AgMgGaSe3 (Cm)
functional: HSE06 hybrid DFT
theoretical lowest direct bandgap: 1.31 eV
theoretical E_g^SOC: 1.24 eV
ρ: 4.74 g/cc
E_compound − E_competing phases: 26 meV per atom

MoN(11-20) covered by Ti(0001)
functional: r2SCAN+rVV10
work of separation W_sep: 5.85 J/m^2
shortest nearest-neighbour distance across the interface: 2.08 Å
Φ(Ti) − Φ(MoN): 0.713 eV

AgScO2(0001) on top of hexagonal BN(0001)
functional: r2SCAN+rVV10 with HSE06 band edges
valence band step from BN to AgScO2: 2.39 eV
conduction band step from BN to AgScO2: 0.40 eV

Ni2HfTe3 (P21/m)
functional: HSE06 hybrid DFT
maximum absolute local magnetic moment on Ni (atomic-sphere integration): 0.93 Bohr magnetons

Ag3Sn (Pm-3m)
functional: PET-OMAD-S (machine-learned potential)
average volume per atom: 18 Å3/atom
experiment: Ag3Sn (Pmmn): volume 18.49 Å³/atom (diffraction)

PrCoGe (P4/nmm)
functional: r2SCAN meta-GGA
electric field gradient V_zz at Co: -2.37 ×10²¹ V/m²
electric field gradient asymmetry η at the cobalt nucleus: 0.29
Co NQCC (absolute value): 24.0 MHz
highest pure quadrupole resonance frequency of cobalt: 5.11 MHz
electric field gradient V_zz at Ge: 1.23 ×10²¹ V/m²
electric field gradient asymmetry η at the germanium nucleus: 0.65

Mg2Nb2Ir3 (R-3m)
functional: r2SCAN meta-GGA
average volume per atom: 18 Å3/atom

K2Sc2HfSe6 (C2/m)
functional: r2SCAN+rVV10
hole effective mass along [100]: 0.37 mₑ
effective mass of holes in the b direction: 0.37 mₑ
effective mass of holes along c*: 11 mₑ

Ni3AuO (Pm-3m)
functional: PET-MAD-S 1.6 (machine-learned potential)
remark: without LO-TO splitting
highest-frequency Γ mode without LO–TO splitting: 508 cm-1

Y2Sc2Sn2N (I4/mmm)
functional: r2SCAN meta-GGA
net spin magnetic moment including spin–orbit interaction: 0.93 μB per formula unit

Ca6S5Se (C2/m), -1% uniaxial strain along [100]
functional: r2SCAN meta-GGA
remark: without LO-TO splitting
highest-frequency Γ mode without LO–TO splitting: 278 cm-1

YAg8In3 (P3m1)
functional: r2SCAN meta-GGA
average Bader charge of Y: 1.71 e
average Bader charge of Ag: -0.28 e
average Bader charge of In: 0.16 e

Co2Ti3P6TeO24 (R3)
functional: r2SCAN+U
onset of opposite-spin states below the top of the valence band: 1.76 eV
E_CBM(opposite spin) − E_CBM: 0.18 eV

Ba3ThSe7 (Imm2)
functional: r2SCAN+rVV10
average phonon frequency of the Ba atoms: 87 cm-1
average phonon frequency of the Th atoms: 100 cm-1
average phonon frequency of the Se atoms: 126 cm-1

Zr3Ru4Ga (P4/mmm)
functional: r2SCAN meta-GGA
bare intraband plasma frequency ħω_p: 4.38 eV
smallest eigenvalue of the unscreened plasma frequency tensor: 3.47 eV
energy of the lowest-lying plasmon: 12.25 eV
solar energy absorption of an opaque layer: 47 %
visible light transmittance of a 10 nm film: 19 %
hyperbolic window width: 0.00 eV

LaNiAu2 (Cmcm)
functional: r2SCAN meta-GGA
interband contribution to ε_2 at 3 eV: 12
interband contribution to ε_2 at 5 eV: 7.2

ordered Hf0.5Ti0.5O2 (P-1), interstitial hafnium (Hf_i)
functional: HSE06 hybrid DFT
(3+/4+) thermodynamic transition level above the valence band edge: 3.11 eV
(3+/4+) thermodynamic transition level below the conduction band edge: 1.84 eV
(2+/3+) thermodynamic transition level above the valence band edge: 4.32 eV
(2+/3+) thermodynamic transition level below the conduction band edge: 0.63 eV

K2Tl2OsO6 (C2/m)
functional: r2SCAN meta-GGA
electric field gradient V_zz at K: -2.27 ×10²¹ V/m²
electric field gradient asymmetry η at the potassium nucleus: 0.62
K NQCC (absolute value): 3.32 MHz
highest pure quadrupole resonance frequency of potassium: 1.76 MHz
electric field gradient V_zz at Tl: 13.7 ×10²¹ V/m²

MnRuIrAl (F-43m)
functional: r2SCAN + SOC
Ir orbital moment for magnetization along [1 −1 1]: -0.021 Bohr magnetons
Mn orbital moment for magnetization along [110]: 0.054 Bohr magnetons
Ru orbital moment for magnetization along [110]: -0.023 Bohr magnetons

Mg5HfAu6 (C2/m)
functional: r2SCAN meta-GGA
density of electronic states g(E) within roughly 0.4 eV on either side of the Fermi level: 0.347 states/eV per atom

C7H9NO2S (P1)
functional: r2SCAN+rVV10
formation energy per atom: -0.3 eV per atom

TiFeRhAl (F-43m)
functional: r2SCAN meta-GGA
average electronic contribution to the dielectric constant: 35.82

a-Nb0.8Ga0.2O2.3 gate dielectric on Si
functional: r2SCAN with hybrid band edges
remark: a learned potential made the glass; this method failed its lab check
electron tunneling barrier: 0.41 eV
hole tunneling barrier: 4.07 eV

Pb2MgSnTe4 (R3m), -2% biaxial strain in the (11-20) plane
functional: HSE06 hybrid DFT
lowest q = 0 optical phonon frequency ν_opt (minus sign if imaginary): 29.29 cm-1